Task: estimate the OFR2 result for Al substituting for Hf in 1T-HfTe2 (space group P-3m1) (1 in 9).
Answer: density of states N(E) averaged over approximately E$_F$ ± 0.4 eV 0.224 states/eV per atom

Q: What does r2SCAN+rVV10 give for P-6m2 TaN(10-10) on Ia-3 Dy2O3(110)?
A: The minimum interfacial distance is 1.86 angstrom and the interface dipole potential is 2.88 eV.

Task: estimate the HSE result for Pb$_2$HgS$_2$Cl$_2$ (space group #12) (+3% biaxial strain in the (001) plane, other dimensions held).
Answer: theoretical E$_g$^dir 3.163 eV, E$_{strain}$ 8.223 meV atom⁻¹ and mean biaxial stress (tension positive) 1.334 GPa

Task: estimate the HSE result for HgCd4Se4Te (space group Imm2) (on the lattice of HgZn4Se4Te) (remark: without LO-TO splitting).
Answer: highest-frequency Γ mode without LO–TO splitting 242 cm^-1

Q: What does r2SCAN+rVV10 give for K2Mg2InCl7 (space group I4/mmm)?
A: The electron effective mass for density of states calculations is 1.3 m₀, the conduction band effective density of states N$_c$ at 300 K is 3.5e+19 cm^-3, the energy separation between the two lowest conduction bands is 0.40 eV, the hole effective mass is 1.4 m₀, the valence band DOS mass is 3.4 m₀ and the VB effective density of states at 300 K is 1.6e+20 cm^-3.

Q: What does PBEsol+DMFT at 600 K with U = 5 eV and a fixed double counting give for the Pt-Ni-In compound Pt$_2$NiIn (space group #123) (u: 5.0, double counting: fixed, kelvin: 600)?
A: The smaller of the magnetic-ion shares of the valence and conduction band edge states in DMFT, taken as 0 when no gap exists or a wide band sets it is 0.00 %.

Task: estimate the r2SCAN+rVV10 result for SnSi2S5 (space group P41212).
Answer: bulk modulus B 32 GPa

Q: What does HSE give for yttrium germanide (YGe$_2$) (space group #141)?
A: The E$_f$ is -0.6 eV/atom.

Q: What does r2SCAN+D3(BJ) give for BSe (space group #164)?
A: The lowest ω$_{opt}$(Γ) (< 0 if imaginary) is 131.9 cm^-1.

Task: estimate the GGA-PBEsol result for a Cl atom occupying a F lattice site ($\mathrm{Cl_{F}}$) (5-fold site) in rubidium copper fluoride (Rb$_2$CuF$_5$) (space group #123) (1 in 20).
Answer: ΔE$_{sub}$ 1.8 eV

Task: estimate the OFR2 result for the (110) surface of RbKCl2 (space group Fm-3m) (10.8 Å film).
Answer: surface electron affinity χ 1.0 eV

Q: What does r2SCAN+U give for CaTi2O4-type MgCr$_2$O$_4$?
A: The cell parameter a is 2.839 angstrom, the b-axis length is 9.535 angstrom and the unit-cell edge length c is 9.691 angstrom.
In experiments on MgCr2O4 (Cmcm), a = 2.851, b = 9.489, c = 9.679 Å (powder, X-ray diffraction, on the paper's own axes).

Q: What does r²SCAN give for lanthanum silicide (La$_4$Si$_3$) (space group #220)?
A: The G-modulus is 31.0 GPa, the Young's modulus of elasticity is 77.5 GPa, the Poisson ratio is 0.25, the ρ$_{calc}$ is 5.21 g cm⁻³, the modulus of hydrostatic compression is 51.9 GPa and the elastic anisotropy (universal index) is 0.14.

Task: estimate the r²SCAN result for the Ag-Au-In compound Ag$_4$AuIn (space group #65).
Answer: Ag 4d PDOS per atom integrated over occupied states 9.9, DOS-weighted average of E − E$_F$ over occupied Ag 4d states -4.87 eV, Au 5d PDOS per atom integrated over occupied states 9.7, DOS-weighted average of E − E$_F$ over occupied Au 5d states -4.76 eV, In 5s PDOS per atom integrated over occupied states 1.4 and DOS-weighted average of E − E$_F$ over occupied In 5s states -5.83 eV

Q: What does r2SCAN with HSE06 band edges give for Se vacancy in Dy3CuGeSe7 (space group P63) (site 6c at 0.09 0.57 0.75) (remark: further charges may be stable)?
A: The zero-phonon transition energy for electron capture by the q = +2 defect is 1.23 eV and the classical activation energy for non-radiative electron capture by a centre of charge +2 is 0.03 eV.

Q: What does r²SCAN give for pseudobrookite-type MgTi$_2$O$_5$?
A: The average Mg Bader charge is 1.77 e, the average Ti Bader charge is 2.34 e and the average O Bader charge is -1.29 e.

Q: What does r²SCAN give for the (103) surface of Ta3PdCu (space group I4mm) (ending in Cu over Pd and, on the other side, ending in Ta over Ta, Ta and Pd)?
A: The average surface energy of the two slab faces is 2.65 J m-2 and the mean direction-averaged surface stress (tensile positive) is 2.1 N/m.

Task: estimate the r2SCAN+rVV10 result for KPdPS$_4$ (space group #136).
Answer: K 3p PDOS per atom integrated over occupied states 6.0, occupied K 3p band centre relative to the VBM -13.04 eV, Pd 4d PDOS per atom integrated over occupied states 8.9, occupied Pd 4d band centre relative to the VBM -2.01 eV, P 3p PDOS per atom integrated over occupied states 2.8 and S 3p PDOS per atom integrated over occupied states 4.6

Task: estimate the r²SCAN result for the (10-1) face of nickel silicide (Ni$_7$Si$_8$) (space group #10) (outermost layer a half layer of Ni, subsurface Ni$_2$Si$_2$).
Answer: scalar surface stress ½ Tr f (positive if tensile) 0.7 N/m

Task: estimate the r²SCAN result for PdP$_2$O$_6$ (space group #53).
Answer: mean Bader atomic volume of palladium 20.6 Å3, mean Bader atomic volume of phosphorus 2.9 Å3 and mean Bader atomic volume of oxygen 15.9 Å3

Q: What does r²SCAN give for V4CrTe4 (space group I4/m)?
A: The hole eff. mass (directional harmonic avg.) is 0.506 m₀.

Q: What does r²SCAN give for the V-W compound V$_5$W$_3$ (space group #65) (on the lattice of Ta5W3)?
A: The average nearest-neighbor distance is 2.805 angstrom and the average distance from the V site to its first coordination shell is 2.912 angstrom.

Task: estimate the r2SCAN+rVV10 result for (C$_6$H$_{10}$N$_2$)Br$_2$ (space group #2).
Answer: electron effective mass for density of states calculations 3.6 m₀, conduction band effective density of states N$_c$ at 300 K 1.7e+20 cm^-3, energy separation between the two lowest conduction bands 0.21 eV, hole effective mass 4.3 m₀, valence band DOS mass 7.2 m₀ and VB effective density of states at 300 K 4.8e+20 cm^-3

Task: estimate the r2SCAN+U+rVV10 shifted to the HSE06 gap result for K3Tl3CrBr8 (space group C2/m).
Answer: long-wavelength refractive index 1.78, electronic dielectric constant 3.16, 589 nm refractive index 1.82, zero-frequency electronic birefringence Δn(0) 0.055, birefringence (λ = 589 nm) 0.061 and ν$_d$ 27

Task: estimate the r²SCAN result for the Ca-Mg-Cu compound CaMg$_4$Cu$_2$ (space group #136).
Answer: E$_f$ -0.1 eV/atom

Task: estimate the TPSS result for AgBC4P4 (space group P-43m) (remark: doubtful).
Answer: hole eff. mass (directional harmonic avg.) 2.439 m₀

Task: estimate the r2SCAN+rVV10 result for C$_{12}$H$_{20}$Cl$_2$CuN$_4$O$_{12}$ (space group #2).
Answer: site-resolved magnetic moment (Cu) 0.61 Bohr magnetons

Task: estimate the HSE06 + SOC result for electrons in Rb2CuTaS4 (space group Fddd).
Answer: Seebeck coefficient at 300 K and a carrier concentration of 1e+18 cm⁻³ -690 μV K⁻¹, Seebeck coefficient at 300 K and a carrier concentration of 1e+19 cm⁻³ -492 μV K⁻¹, Seebeck coefficient at 300 K and a carrier concentration of 1e+20 cm⁻³ -292 μV K⁻¹ and Seebeck coefficient at 300 K and a carrier concentration of 1e+21 cm⁻³ -91 μV K⁻¹

Task: estimate the r²SCAN result for the vacancy–B complex ($\mathrm{V_{O}}$–$\mathrm{B_{Si}}$) in sinoite (Si$_2$N$_2$O).
Answer: binding energy ($\mathrm{B_{Si}}$′ + $\mathrm{V_{O}}^{••}$ ⇌ ($\mathrm{B_{Si}}$-$\mathrm{V_{O}}$)$^{•}$, positive = bound) 4.17 eV, binding energy ($\mathrm{B_{Si}}^{×}$ + $\mathrm{V_{O}}^{×}$ ⇌ ($\mathrm{B_{Si}}$-$\mathrm{V_{O}}$)$^{×}$, positive = bound) 2.81 eV and binding energy ($\mathrm{B_{Si}}$′ + $\mathrm{V_{O}}^{×}$ ⇌ ($\mathrm{B_{Si}}$-$\mathrm{V_{O}}$)′, positive = bound) 0.12 eV

Q: What does r2SCAN with HSE06 band edges give for a Zn atom occupying a Sc lattice site ($\mathrm{Zn_{Sc}}$) in spinel MgSc$_2$Se$_4$ (remark: further charges may be stable)?
A: The zero-phonon transition energy for electron capture by the q = 0 defect is 1.64 eV, the E$_{rel}$ (e⁻ capture at q = 0) is 0.48 eV, the average phonon energy for electron capture in charge state 0 is 24 meV, the lower limit of the Huang-Rhys parameter for electron capture at q = 0 is 20.0, the classical activation energy for non-radiative electron capture by a centre of charge 0 is 0.71 eV and the PL peak position for radiative electron capture by the 0 charge state is 1.16 eV.

Q: What does r²SCAN give for Zn$_2$GeSe$_4$ (space group #121)?
A: The Raman shift of the strongest line is 207 cm^-1, the area percentage of the strongest Raman peak is 42, the Raman scattering efficiency of the most intense mode is 2500 ×10⁻⁹ per cm per sr, the sum of the scattering efficiencies of all Raman lines is 6000 ×10⁻⁹ per cm per sr and the average high-frequency dielectric constant ε$_∞$ is 6.70.

Task: estimate the r²SCAN result for Cu6TiVSe8 (space group F-43m).
Answer: E$_f$ -0.6 eV/atom